{"compound": "C₁₀H₈Dy₂N₄O₁₄S", "space_group": "C2/c", "method": "r²SCAN+rVV10 shifted to the HSE06 gap", "remark": "4f levels left out", "onset of direct absorption at 1 per μm [eV]": 4.56, "calculated onset above band gap [eV]": 0.04, "onset of direct absorption at 10 per μm [eV]": 4.67, "direct absorption at 589 nm [per μm]": 0.00, "efficiency of an ideal solar cell 0.5 μm thick by direct absorption [%]": 0.0}
{"compound": "ordered CuI₀.₅Br₀.₂₅Cl₀.₂₅", "space_group": "I4̄2m", "method": "r2SCAN", "mean electron mass [m_e]": 0.23}
{"compound": "hexagonal diamond Si", "space_group": "P6₃/mmc", "system": "(0001) biaxial strain, ε = -0.75%", "method": "rMS-RPBEl", "calculated band gap [eV]": 0.73, "expt.": "unstrained Si (4-layer polytype, P63/mmc): band gap 1.2 eV (optical transmission)"}
{"compound": "Pd₃RhLa₆", "space_group": "P2₁/c", "method": "r2SCAN", "volume [Å³/atom]": 30.1}
{"compound": "Mo₂Cu₂O₇", "space_group": "P1̄", "method": "PBEsol", "density [g/cm³]": 5.370, "mean distance to the nearest neighbour [Å]": 1.809, "lattice constant a [Å]": 6.039, "lattice constant b [Å]": 7.059, "mean distance from the Cu site to its first shell of neighbours [Å]": 2.159}
{"compound": "Mg₃Ce", "space_group": "Fm3̄m", "method": "r2SCAN", "reflectance (450 nm) [%]": 60, "reflectance (550 nm) [%]": 58, "reflectance (633 nm) [%]": 60, "reflectance (650 nm) [%]": 60}
{"compound": "Zr₂ON₂", "space_group": "P1", "method": "r2SCAN", "elastic constant (C45) [GPa]": 8.9, "elastic constant (C46) [GPa]": 0.4, "elastic constant (C56) [GPa]": 0.4}
{"compound": "NbCoSi", "space_group": "F-43m", "method": "BEEF-vdW", "lowest optical phonon at the zone centre (negative if imaginary) [cm⁻¹]": 280.9}
{"compound": "InGaS2", "space_group": "R3m", "system": "-3% biaxial strain in the (0001) plane", "method": "r²SCAN+D3(BJ)", "calculated band gap [eV]": 2.04}
{"compound": "Ru₂MgSc₃", "space_group": "P4/mmm", "system": "(100) surface, outermost layer a half-occupied layer of MgRu₂, subsurface 3 Sc", "method": "r2SCAN", "outer atoms move out from slab middle (Mg) [Å]": 0.21, "outer atoms move out from slab middle (Ru) [Å]": -0.33}
{"compound": "Ir₃Sr₂As₄", "space_group": "Fmmm", "method": "r2SCAN", "absorption of a small sphere in water (400 to 700 nm) [μm²/μm³]": 8.6, "absorption of a small sphere in water (700 to 1350 nm) [μm²/μm³]": 3.2}
{"compound": "Bi2Mn2O3S2", "space_group": "I-4m2", "method": "r²SCAN+rVV10", "net moment [μB/atom]": 0.00}